[r²SCAN+rVV10] SrCa3Al2Ge2O12 in P-4m2 (remark: the magnetic order is undecided): largest atomic moment = 0.07 μB, magnetisation = 0.04 T, size of the spin polarisation at Fermi level = 6 %, lead of parallel spins over the best other order = 1 meV per magnetic atom
[r²SCAN] WFe2B3 in Cmcm: largest atomic moment = 2.07 μB, magnetisation = 0.00 T, size of the spin polarisation at Fermi level = 0.00 %, lead of parallel spins over the best other order = -9 meV per magnetic atom
[r²SCAN] MnNi6Al in Fm-3m: largest atomic moment = 3.48 μB, magnetisation = 0.82 T, size of the spin polarisation at Fermi level = 22 %, lead of parallel spins over the best other order = 36 meV per magnetic atom [lab value: Mn0.5Al0.5Ni3 (alloy, Pm-3m): saturation moment per atom = 0.465 μB (Spontaneous magnetisation extrapolated to 0 K)]
[r²SCAN] NaLa2Os3O11 in Pn-3: largest atomic moment = 1.12 μB, magnetisation = 0.00 T, lead of parallel spins over the best other order = -213 meV per magnetic atom
[r²SCAN+rVV10] CuCoCr2Te6 in R3m: largest atomic moment = 3.08 μB, magnetisation = 0.27 T, size of the spin polarisation at Fermi level = 20 %, lead of parallel spins over the best other order = 7 meV per magnetic atom
[r²SCAN] NaZr2TiSe6 in P-31m: largest atomic moment = 0.67 μB, magnetisation = 0.00 T, lead of parallel spins over the best other order = -9 meV per magnetic atom
[r²SCAN] V14Fe3B2 in Cmmm: largest atomic moment = 2.56 μB, magnetisation = 0.08 T, size of the spin polarisation at Fermi level = 7 %
[HSE06+D3] YW7S16 in R3m (remark: the magnetic order is undecided): largest atomic moment = 0.38 μB, magnetisation = 0.00 T, lead of parallel spins over the best other order = -5 meV per magnetic atom